First-principles data

r²SCAN predicts that Na3Y4AgSe4S4 [Cm] has a bulk modulus of 48 GPa.

r²SCAN gives Sn3PdLa [Pmn21] an ε2 at 0.5 eV excluding the intraband (Drude) term of 23, an ε2 at 0.75 eV excluding the intraband (Drude) term of 33, an ε2 at 1 eV excluding the intraband (Drude) term of 43, an ε2 at 1.25 eV excluding the intraband (Drude) term of 43, an ε2 at 1.5 eV excluding the intraband (Drude) term of 36 and an ε2 at 2 eV excluding the intraband (Drude) term of 29.

r²SCAN+rVV10 predicts that C8H6ClNO4 [P-1] has a N-site Vzz of -1.87 ×10²¹ V/m², an asymmetry parameter of the electric field gradient at N of 0.31, an absolute value of the nuclear quadrupole coupling constant of nitrogen of 0.923 MHz, a highest zero-field quadrupole resonance frequency of the N nuclei of 0.763 MHz, a Cl-site Vzz of 37.0 ×10²¹ V/m² and an asymmetry parameter of the electric field gradient at Cl of 0.22.

r²SCAN + SOC predicts that PdBaP [P21/c] has a r2SCAN band gap with spin-orbit coupling of 0.19 eV.

HSE06+BSE predicts that a sheet of CdPbI4 [C2/m] (1-layer) has an Eb^exc of the direct-exciton ground state of 1.029 eV and a lowest bright exciton energy of 2.727 eV.

r²SCAN gives V2TiO7 [Pa-3] a G-modulus of 39 GPa and an elastic modulus (E) of 97 GPa.

r²SCAN+rVV10 gives the (021) face of C6O3N6 [P212121] (remark: perhaps lowered by a distortion) an E_surf of 0.09 J/m².

r²SCAN gives AgCu2O10S2 [C2/m] a formation energy per atom of -0.87 eV per atom.

r²SCAN predicts that Ca3Zn3In8 [Immm] has a bare conduction-electron plasma energy Ep of 4.36 eV, a lowest principal unscreened plasma frequency of 4.25 eV, a lowest-energy plasmon of 11.53 eV, a quasi-static Q_LSPR (−ε1/ε2) at 633 nm of 0.37, a solar absorptance αs (opaque) of 29 % and a visible light transmittance of a 10 nm film of 15 %.

r²SCAN predicts that ordered Sr4.5Ca0.5Si3 [I4/m] has a solar absorptance αs (opaque) of 59 %, a visible light transmittance of a 10 nm film of 26 %, a width of the hyperbolic frequency range of 0.00 eV and a mean interband ε″ (800–2500 nm) of 7.3.

strained cells' levels (r²SCAN, without spin-orbit coupling) predicts that In2Ag2SiSe6 [Cc] has an electron deformation potential of 1.3 eV.

Experiment gives Mg3SrSiN4 (I41/a) a volume of 12.40 Å³/atom (293 K, diffraction). AM05 gives Mg3SrSiN4 [I41/a] an average volume per atom of 12.5 Å^3/atom.